Simulation summary

Compound, Symmetry, Case, Functional, Remark, Result, observed
Ca₂MgCrN₄, "Pmn2₁, #31", -, DFT-r2SCAN, signs depend on the cell's orientation, second harmonic generation (SHG) coefficient d33 -10.3 pm/V; second harmonic generation (SHG) coefficient d32 3.97 pm/V; second harmonic generation (SHG) coefficient d31 3.52 pm/V, -
SnSi₄Ge₂C, "Cm, #8", "(001) biaxial strain, ε = -4.5%", DFT-PBEsol, without LO-TO splitting, maximum zone-center phonon frequency (no LO-TO splitting) 766 1/cm, -
Ba₅Mg, "C2/m, #12", -, PET-OMat-S (machine-learned potential), -, cell volume per atom 56.7 Å³/atom, -
hexagonal C40 titanium disilicide, -, +1% [11̄00] uniaxial strain, DFT-r2SCAN, -, cell volume per atom 14.1 Å³/atom, unstrained TiSi2 (Fddd): volume = 14.14 Å³/atom (diffraction)
orthorhombic perovskite GdRhO₃, -, -, DFT-r2SCAN, -, separation of the two highest valence bands in the VBM spin channel 0.12 eV, -
SrPdAgSn₂, "I4̄m2, #119", -, DFT-r2SCAN, -, magnitude of CQ(Pd) 15.4 MHz; max. NQR freq. (Pd) 4.61 MHz; Ag-site Vzz 1.23 ×10²¹ V/m²; EFG asymmetry (Ag) 0.00; Sn-site Vzz 9.52 ×10²¹ V/m²; EFG asymmetry (Sn) 0.12, -
chromium(II) phosphate (Cr₃(PO₄)₂), "P1̄, #2", -, r2SCAN+U, -, energy above hull (E_hull) 40 meV atom⁻¹; ρ_calc 3.71 g/cc, -
CeAgCd₂, "Fm3̄m, #225", -, DFT-r2SCAN, -, formation enthalpy -0.23 eV atom⁻¹, -
Ag7AsS6, P213, -, revPBE+D3, -, calculated band-gap energy 0.52 eV, -
Ta₃SeI₄Br₃, "P3m1, #156", -, r2SCAN+rVV10, -, formation enthalpy -0.81 eV atom⁻¹, -
NbFeRh₆, "P4/mmm, #123", -, r2SCAN+SOC, -, μ_orb of Nb (spins ∥ c) -0.005 Bohr magnetons, -
K₂UNp₂S₆, "C2/m, #12", -, r2SCAN+rVV10, -, average Bader volume of K 22.0 Å3; average Bader volume of U 20.0 Å3; average Bader volume of Np 21.1 Å3; average Bader volume of S 34.1 Å3, -
Sc2MgAg2Au2In, P-4m2, -, DFT-r2SCAN, -, Mg-site Vzz -0.06 ×10²¹ V/m²; EFG asymmetry (Mg) 0.00; magnitude of CQ(Mg) 0.283 MHz; max. NQR freq. (Mg) 0.085 MHz; Ag-site Vzz 1.11 ×10²¹ V/m²; EFG asymmetry (Ag) 0.63, -
RuIr4, I4/m, -, DFT-r2SCAN, -, C16 -45.1 GPa, -
titanium (0001) (P6₃/mmc) contact on alumina (100) (C2/m), -, -, r2SCAN+rVV10 with HSE06 band edges, this method failed a lab check: a barrier's change between two metals on one substrate, n-type Schottky barrier 1.52 eV; p-type Schottky barrier 5.12 eV, -
Ca₂MgSb₂, "Cmc2₁, #36", -, r2SCAN+SOC, "The undoped crystal's own electrons and holes change the coefficient by 10 μV/K or more up to 10¹⁸ per cm³ at 900 K, and the second set's often at heavier doping and lower temperature too. Those values hang on the gap, and on giving electrons and holes the same relaxation time. r2SCAN usually makes a gap too narrow. HSE06 gives these bands a gap of 0.85 eV", thermoelectric power of the undoped crystal parallel to the a axis at 600 K -537 μV K⁻¹; thermoelectric power of the undoped crystal parallel to the a axis at 900 K -388 μV K⁻¹; intrinsic b-axis thermopower at 900 K 105 μV K⁻¹; thermoelectric power of the undoped crystal parallel to the c axis at 600 K 400 μV K⁻¹; thermoelectric power of the undoped crystal parallel to the c axis at 900 K 261 μV K⁻¹, -
Rb₂Mg₅P₄, "Cmcm, #63", -, DFT-r2SCAN, -, me*[001] 0.23 m₀; b-axis electron effective mass 0.23 m₀; a-axis electron effective mass 0.26 m₀, -
niobium gallium carbide (0001) (P6₃/mmc) contact on silica (101̄0) (P3₂21), -, -, r2SCAN+rVV10 with HSE06 band edges, this method failed a lab check: a barrier's change between two metals on one substrate, n-type Schottky barrier 2.71 eV; p-type Schottky barrier 5.15 eV, -
LaNiIn₃, "I4mm, #107", -, DFT-r2SCAN, "metallic, and in good metals electrons carry most of the heat", ratio of bulk to shear moduli (K/G) 2.50; vl 3.84 km s⁻¹; sound velocity vT (shear mode) 1.96 km s⁻¹; average sound velocity 2.20 km s⁻¹; Debye temperature (ΘD) 228 K; minimum lattice thermal conductivity κ_min 0.53 W/m-K, -
Mg₈Ti₂CO₉, "R3̄m, #166", -, DFT-r2SCAN, -, optical transmission window width above the lowest-energy plasmon 0.17 eV; width of the hyperbolic energy window 1.16 eV; C* value in CIELAB colour space 6; L* 39; redness (a*) 5; CIELAB yellow-blue coordinate b* 2, -
K₃YIr₂O₉, "P6₃/mmc, #194", -, DFT-r2SCAN, -, DOS effective mass md* of the conduction band 6.4 m₀; NC (300 K) 4e+20 cm^-3; separation between the lowest conduction band and the next one of the same spin 0.00 eV; effective mass of holes 2.5 m₀; hole DOS effective mass 6.1 m₀; effective density of states for holes at T = 300 K 3.8e+20 cm^-3, -
Y₃RuIn₅, "P6̄2m, #189", -, DFT-r2SCAN, -, formation enthalpy -0.57 eV atom⁻¹, -
Ba3(BO3)(PO4), P63mc, electrons, HSE06+SOC, -, thermopower at 300 K for a doping level of 1e+18 cm⁻³ -441 μV K⁻¹; thermopower at 300 K for a doping level of 1e+19 cm⁻³ -248 μV K⁻¹; thermopower at 300 K for a doping level of 1e+20 cm⁻³ -86 μV K⁻¹; thermopower at 300 K for a doping level of 1e+21 cm⁻³ -15 μV K⁻¹, -
La4FeSn, Immm, -, DFT-r2SCAN, -, DOS(EF) (with SOC) 0.85 per eV per atom, -
GdY₂Sc₃O₆(O₂)₃, "Cm, #8", -, DFT-r2SCAN, the magnetic order is undecided, maximum magnetic moment on an individual atom 6.88 Bohr magnetons; saturation magnetization 0.36 T; energy by which FM order is favored over the best competing order -1 meV per magnetic atom, -
Ca₅Bi₃F, "I4/mcm, #140", -, r2SCAN+rVV10, -, square root of the per-axis mean-square displacement (MSD) of Ca at 298 K 0.118 Å; square root of the per-axis mean-square displacement (MSD) of Bi at 298 K 0.103 Å; square root of the per-axis mean-square displacement (MSD) of F at 298 K 0.108 Å, -
Mg14HfZn, P-6m2, -, DFT-r2SCAN, -, "lightness in the CIE L*a*b* color space 91; CIELAB a* (+ red, − green) 1; b* (CIELAB color) 0.00; CIELAB chroma C* 1", -
LaPdCuGe2, P4/nmm, -, DFT-r2SCAN, -, Drude plasma frequency 4.96 eV; rms Fermi velocity ⟨v_F²⟩^(1/2) 7.08 ×10⁵ m/s; ρλ 14.8 ×10⁻¹⁶ Ω m²; minimum unscreened plasma frequency 3.95 eV; maximum plasma energy ħω_p 5.40 eV; ρλ product along the best axis 12.6 ×10⁻¹⁶ Ω m², -
AgCuAl₂O₄, "P6̄m2, #187", "(0001) biaxial strain, ε = -2.4%", MACE-MPA-0 (machine-learned potential), -, cell volume per atom 10.5 Å³/atom, -
K₂SrZrSe₄, "P2/m, #10", -, r2SCAN+rVV10, -, average K Bader charge 0.80 e; average Sr Bader charge 1.47 e; average Zr Bader charge 2.10 e; average Se Bader charge -1.29 e, -
Mg₃TiIr₂, "Fd3̄m, #227", -, DFT-r2SCAN, -, B0 113 GPa, -
Cu₆B₁₂O₂₅, "C2, #5", (111) slab, DFT-r2SCAN, may be polar, surface formation energy 0.97 J m-2, -